First-principles data

revPBE predicts that orthorhombic yttrium orthoferrite has a spin moment at the Fe site of 3.59 μ_B.

In experiments on FeGe2 (I4/mcm), the ordered moment is 1.2 μB (tetragonal Al2Cu type, for Fe). B3LYP gives iron digermanide in I4/mcm, No. 140 a spin moment at the Fe site of 2.60 μ_B.

In the lab, Ca2Fe2O5 (Pnma) shows an ordered moment of 4.5 μB (for Fe, 4.2 K). PBE+D3 predicts that brownmillerite-type dicalcium ferrite has a spin moment at the Fe site of 3.45 μ_B.